Calculated properties

Formula & Space group & Method & Result & expt. \\
\hline
CuGa2AsTe2 & I-4m2 & DFT-HSE06 & computed lowest direct bandgap 0.85 eV; calculated density 5.68 g/cm³; energy above the lowest-energy combination of other phases 17 meV/atom & - \\
Cd3AsBrCl2 & Pm & DFT-HSE06 & computed lowest direct bandgap 1.72 eV; computed band gap with SOC 1.72 eV & - \\
H-type La2Si2O7 & P-1 & DFT-HSE06 & computed lowest direct bandgap 6.86 eV; computed band gap with SOC 6.82 eV & - \\
orthorhombic BaCu$_{2}$Se$_{2}$ & - & DFT-HSE06 & computed lowest direct bandgap 1.69 eV; computed band gap with SOC 1.68 eV & band gap = 1.63 eV (diffuse reflectance) \\
MgAl2Se4 & Pnma & DFT-HSE06 & computed lowest direct bandgap 3.15 eV; computed band gap with SOC 3.04 eV & - \\
tetragonal Ta$_{2}$FePdSn$_{2}$ & I$\bar{4}$2d & DFT-HSE06 & computed lowest direct bandgap 1.41 eV; computed band gap with SOC 0.94 eV; computed direct gap E$_{g}$,dir with spin-orbit coupling included 1.33 eV & - \\
tetragonal Ba$_{4}$Tc$_{3}$O$_{10}$ & I4/mmm & DFT-r2SCAN & computed lowest direct bandgap 1.49 eV & - \\
hexagonal WO$_{3}$ & P6$_{3}$/m & r²SCAN+U & computed lowest direct bandgap 3.93 eV; computed band gap with SOC 3.66 eV & WO3 (P21/c): smallest direct gap = 3.5 eV (direct optical gap, photoelectrochemical), band gap = 2.76 eV \\
Mg2WO5 & Cmcm & DFT-HSE06 & computed lowest direct bandgap 4.28 eV; computed band gap with SOC 3.88 eV; computed direct gap E$_{g}$,dir with spin-orbit coupling included 4.25 eV & - \\
trigonal Sr$_{2}$MgS$_{3}$ & P$\bar{3}$m1 & DFT-HSE06 & computed lowest direct bandgap 4.08 eV; computed band gap with SOC 3.46 eV & - \\
trigonal Cs$_{2}$LaLuS$_{4}$ & P$\bar{3}$m1 & r²SCAN+rVV10 & computed lowest direct bandgap 2.89 eV & - \\
hexagonal RbYTe$_{2}$ & P6$_{3}$/mmc & DFT-HSE06 & computed lowest direct bandgap 2.91 eV; computed band gap with SOC 1.73 eV & - \\
monoclinic Re(NH$_{3}$)$_{2}$O(OH)$_{2}$·2H$_{2}$O & C2 & DFT-HSE06 & computed lowest direct bandgap 2.04 eV & - \\
orthorhombic Rb$_{2}$AgTaSe$_{4}$ & Fddd & DFT-HSE06 & computed lowest direct bandgap 2.96 eV; computed band gap with SOC 2.93 eV & - \\
orthorhombic Ba$_{4}$Fe$_{4}$O$_{11}$ & Amm2 & DFT-HSE06 & computed lowest direct bandgap 1.62 eV; computed band gap with SOC 1.60 eV & - \\
CeTe2Br2 & C2/m & DFT-HSE06 & computed lowest direct bandgap 0.55 eV & - \\